Computed values

We ran r2SCAN+U on manganese vanadium fluoride (MnVF6) [P-1] and found that its density is 3.44 g/cm³.
We ran r2SCAN+rVV10 on Lu2NaPS2 [R-3m] and found that its E_form is -1.97 eV atom⁻¹.
We ran HSE06 on cesium mercury zinc fluoride (Cs2HgZnF6) [Fm-3m] and found that its V/N is 17.2 Å³/atom.
When lithium palladium hydride (Li3PdH4) [P-3m1] is calculated with PBEsol, the total magnetic moment per atom is 0.00 μ_B/atom.
We ran SevenNet-l3i5 (machine-learned potential) on Pt2Si [I4/mmm] (remark: doubtful: this method may have relaxed the cell to another structure than the given one) and found that its lowest optical phonon frequency at Γ (imaginary shown as negative) is 127.4 1/cm.
When zinc-blende InP [F-43m] (+2% uniaxial strain along [111]) is calculated with Vashishta (force field), the lowest optical phonon frequency at Γ (imaginary shown as negative) is 308.8 1/cm.
We ran r2SCAN on Cu3Ge (tricopper germanide) [Fm-3m] and found that its E_form is 0.07 eV atom⁻¹.
We ran r2SCAN on CaBe2B2O6 [P-1] and found that its density is 2.80 g/cm³, its E_hull (compound itself excluded from the hull) is 43 meV per atom and its crystal binding energy relative to isolated atoms is 6.46 eV atom⁻¹.
We ran r2SCAN on SrGa2I4 [Cmmm] and found that its high-frequency dielectric constant ε∞ (r2SCAN) is 5.88.
We ran r2SCAN+rVV10 on Mg2TeS [I-42d] and found that its E_form is -1.31 eV atom⁻¹.
We ran r2SCAN on WLu2O3F6 [P3c1] (remark: without LO-TO splitting) and found that its highest phonon wavenumber at q = 0 (without LO–TO splitting) is 1030 1/cm.
We ran r2SCAN on lithium iridium nitride (Li2IrN) [P-3m1] and found that its V/N is 13.0 Å³/atom.
We ran r2SCAN+rVV10 on Ag2HgI4 (silver mercuric iodide) [I-4] and found that its effective mass of electrons is 0.27 mₑ.
We ran PBEsol on AlB2-type YB2 [P6/mmm] and found that its V/N is 11.8 Å³/atom. As measured, it has a volume of 11.98 Å³/atom (diffraction).
We ran r2SCAN on ThCo2P2 [I4/mmm] and found that its total magnetic moment per atom is 0.00 μ_B/atom.
When HoGaAl [P-6m2] is calculated with r2SCAN (remark: 4f moments left out), the total magnetic moment per atom is 0.00 μ_B/atom.
When lithium vanadium rhenium oxide (LiV2ReO9) [P4/n] is calculated with r2SCAN, the calculated band gap is 1.35 eV.
When thallium copper titanium telluride (Tl2Cu2TiTe4) [C222] is calculated with HSE06, the calculated band gap is 1.16 eV.
We ran r2SCAN on the (100) surface of AlOF [P21/c] and found that its surface IP is 10.48 eV.
We ran PBEsol on a zb-BN layer (thickness d = 3.3 µm, doping N = 7 × 10¹⁵ cm⁻³) and found that its energy relative to the phase-separated binaries is 0.0 meV per atom.
We ran PBE on Ba2SiO4 (dibarium silicate) [Cmc21] and found that its V/N is 17.8 Å³/atom. Experimentally, Ba2SiO4 (Pnma) has a volume of 15.84 Å³/atom (diffraction).
We ran r2SCAN+rVV10 on Mg3NCl3 [Pm-3m] and found that its V/N is 16.5 Å³/atom.
We ran PBE on Sn4S7Se [R3m] ([1-100] axis strained uniaxially by +0.75%) and found that its cell length a is 7.571 Å, its lattice parameter c is 18.20 Å, its density is 4.311 g/cm³, its mean nearest-neighbour distance is 2.612 Å, its smallest first-neighbour distance of tin is 2.598 Å and its longest Sn–neighbour distance in the first coordination sphere is 2.730 Å.
When sodium tantalum tungsten hydride (Na2Ta4W5H11) [P2/m] is calculated with r2SCAN, the density is 12.17 g/cm³, the crystal binding energy relative to isolated atoms is 4.67 eV atom⁻¹ and the density of states at the Fermi level is 0.17 per eV per atom.
We ran r2SCAN linear response, mean field on NaFeAs (sodium iron arsenide) [P4/nmm] (transition: Néel) and found that its mean-field T_N from linear-response exchange constants is 337 K.
We ran HSE06+D3 on chalcopyrite zinc germanium diphosphide [I-42d] and found that its V/N is 19.4 Å³/atom. Experiment gives it a volume of 20.05 Å³/atom (diffraction).
When manganese iron boride (Mn2FeB4) [Immm] is calculated with r2SCAN, the density is 6.05 g/cm³, the crystal binding energy relative to isolated atoms is 5.40 eV atom⁻¹ and the density of states at the Fermi level is 0.344 per eV per atom.
We ran PBE0@PBE on GeSi7 [P-4m2] and found that its calculated band gap is 1.66 eV.
When guyanaite (chromium(III) oxyhydroxide) [Pmn21] is calculated with r2SCAN+U, the V/N is 7.8 Å³/atom. Experimentally, it has a volume of 7.82 Å³/atom (diffraction).
We ran r2SCAN on TiAl2Ge [I4/mmm] and found that its ρ(300 K) is 32.7 μΩ·cm.
When cesium potassium cobalt hydride (Cs2KCoH6) [Fm-3m] is calculated with r2SCAN, the E_form is -0.27 eV atom⁻¹.
We ran PBE on RhCuAl4 [I422] (remark: doubtful: it includes the strain energy of another functional's geometry) and found that its E_form is -0.41 eV atom⁻¹.